Calculated properties

With vdW-DF2, we obtain for CdCl2-type NiI$_{2}$ a computed band gap E$_{g}$ of 0.5 eV. As measured, it has a band gap of 1.4 eV (300 K, photocurrent spectroscopy).
With HSE06, we obtain for InZnAgBa (space group R3m) (remark: without LO-TO splitting) an ω$_{max}$(Γ) of 152 cm-1.
With r²SCAN, we obtain for RuNiSi (space group Pnma) a resistivity–mean free path product along the worst axis of 19.3 ×10⁻¹⁶ Ω m².
With r²SCAN, we obtain for AsGaCl6 (space group R-3) (remark: doubtful) a harmonic average of the effective mass of holes over crystal directions of 1.472 mₑ.